Computed values

- 4H-SnS2, 119Sn Mössbauer parameters: r²SCAN+rVV10 Sn isomer shift relative to CaSnO3 or SnO2 1.08 mm/s, quadrupole splitting ΔEQ of Sn -0.08 mm/s, electric field gradient (EFG) Vzz at tin nuclei 0.99 ×10²¹ V/m², ηQ(Sn) 0.00
- FrAs4O6Cl in P6/mmm, at 300 K: r²SCAN+rVV10 lattice thermal conductivity along the a axis 4.3 W m-1 K-1, κL,b 4.3 W m-1 K-1, lattice part of the thermal conductivity along c 0.55 W m-1 K-1
- monoclinic VO2 in C2/m, No. 12: HSE06 largest atomic spin magnetic moment 0.909 Bohr magnetons
- tetragonal CoNiMn2 in P4/mmm, No. 123: PET-OMat-S (machine-learned potential) volume 12 A^3/atom
- hexagonal tungsten diboride (0001) contact on monoclinic vanadium pentoxide (001): r²SCAN+rVV10 with HSE06 band edges (remark: this method failed a lab check: a barrier's change between two metals on one substrate) Ec − EF at the interface 0.246 eV, EF − Ev at the interface 2.59 eV
- orthorhombic Ta2Nb3Mo in Cmmm, No. 65: r²SCAN resistivity–mean free path product along the worst axis 6.99 ×10⁻¹⁶ Ω m²
- tetragonal ordered Cd0.25Zn0.75Te in P-4m2, No. 115, +1.6% biaxial strain in (001), no Poisson relaxation: PBEsol wavenumber of the lowest-lying optical phonon at the Brillouin zone centre (negative if imaginary) 38.78 1/cm
- tetragonal NbP in I41md, No. 109: HSE06 calculated E_gap 0.0 eV [experiment: band gap = 0 eV (a metal, no gap)]